formula	symmetry	system	functional	remark	result	experimental value
Hf2GeSi	Amm2	-	r²SCAN	-	calculated band gap 0.00 eV	-
Mg2ZnBN3	P6_3/mmc	-1.5% (0001) biaxial strain	r²SCAN	-	CBM effective mass 0.25 m_0	-
CaRuRhC2	I-4m2	Pd substituting for Ru, 1 in 5	r2SCAN-L	-	N(E) within ~0.4 eV of E_F 0.309 states/eV per atom	-
EuAl2Ge	Pnma	-	r²SCAN	-	average atomic basin volume of europium from Bader analysis 20.7 Å3; average atomic basin volume of aluminum from Bader analysis 16.4 Å3; average atomic basin volume of germanium from Bader analysis 32.8 Å3	-
Cs3LiHg2F9	P-3m1	-	r²SCAN	-	total DOS at the Fermi energy calculated with SOC 0.18 per eV per atom	-
SrMnO4	I41/a	-	the RPA on formation and cohesion (on r2SCAN's orbitals)	-	RPA atomization energy per atom 4.35 eV/atom	-
Mg2SnSiP4	I-4	-	r²SCAN	signs depend on the cell's orientation	second-harmonic generation coefficient d14 -47.2 pm/V; second-harmonic generation coefficient d31 -14.6 pm/V	-
LuMn2O5	Pbam	-	r²SCAN	-	maximum local moment m_max 3.15 Bohr magnetons; net magnetization 0.00 T; FM stabilisation energy against the most favourable competing order -27 meV per magnetic atom	-
In5P2AsSb2	R3m	-	GGA-PBEsol	-	cell volume per atom 29.5 A^3/atom	-
YSc3Rh	Pmmn	-	r²SCAN	-	density of states at the Fermi energy 0.98 per eV per atom	-
Sm2Fe17N3	R-3m	-	r²SCAN	-	cell volume per atom 12.6 A^3/atom	-
MgPd3O6	Cmmm	evaluated at temperature T = 600 K	r²SCAN	-	a-axis lattice thermal conductivity 12 W/mK; κ_L along b 9.1 W/mK; lattice thermal conductivity along the c axis 14 W/mK	-
Ti3PtN	R-3c	-	r²SCAN	-	C_abs/V of a small sphere in water (400–700 nm) 13 μm²/μm³; C_abs/V of a small sphere in water (700–1350 nm) 5.0 μm²/μm³	-
interface of La0.5Y0.5ScO3 with NaNbO3, coherently strained to (001)-oriented NaNbO3	-	-	a dielectric-dependent hybrid + SOC	-	valence band offset E_v(La0.5Y0.5ScO3) − E_v(NaNbO3) 0.353 eV; calculated bandgap of La0.5Y0.5ScO3 6.37 eV; calculated bandgap of NaNbO3 3.53 eV	-
zirconium disulfide	P6_3mc	-	r2SCAN+rVV10	-	ΔH_f -1.79 eV/atom	ZrS2 (P-3m1): formation enthalpy -135.3 kcal/mol (298 K)
LiTbP4O12	C2/c	-	r²SCAN	-	cell volume per atom 12.3 A^3/atom	volume 12.45 Å³/atom (293 K, diffraction)
Sc3Ni2Cu3	P-62m	-	r²SCAN	metallic, and in good metals electrons carry most of the heat	Pugh's ratio B/G 3.30; longitudinal speed of sound 5.04 km s⁻¹; transverse speed of sound 2.34 km s⁻¹; mean sound velocity v_m 2.64 km s⁻¹; θ_D 316 K; κ_min 0.87 W/mK	-
alpha-PbO2	Pbcn	+1.6% uniaxial strain along [001]	optPBE-vdW	-	cell volume per atom 14.6 A^3/atom	unstrained PbO2 (Pbcn): volume 13.49 Å³/atom (diffraction)
aluminum vanadate	F-43m	-	G0W0+BSE	-	binding energy E_bind of the lowest momentum-direct exciton 2.836 eV; lowest dipole-allowed exciton energy 4.219 eV; refractive index at 589 nm including excitonic effects 1.600	-
strontium telluride	Pm-3m	same cell size and shape as BaTe	HSE	-	calculated direct band gap 1.227 eV	unstrained SrTe (Fm-3m): smallest direct gap 3.6 eV (optical spectroscopy)
MgInSn2	P4/mmm	-	r²SCAN	-	average atomic basin volume of magnesium from Bader analysis 8.5 Å3; average atomic basin volume of indium from Bader analysis 26.8 Å3; average atomic basin volume of tin from Bader analysis 32.5 Å3	-
ullmannite-type PdSbS	P2_13	-	PBEsol + SOC	-	total e–ph coupling constant 0.40; partial λ of the lowest three phonon branches relative to λ_tot 12 %; T_c 0.28 K; anisotropic superconducting transition temperature 0.34 K; McMillan T_c 0.34 K; Allen-Dynes superconducting critical temperature 0.35 K	-
P63/mmc MoSe2(0001) on P4mm PbTiO3(100)	-	-	r2SCAN+rVV10	-	work per unit area to separate the interface into two free surfaces 0.498 J/m2; shortest interfacial contact distance 2.96 Å; interfacial dipole energy -0.155 eV	-
TaPd	P4/nmm	point defect Zr_{Ta}, on 1 of 16 sublattice sites	PET-MAD-S 1.6 (machine-learned potential)	-	ΔE_sub -0.30 eV	-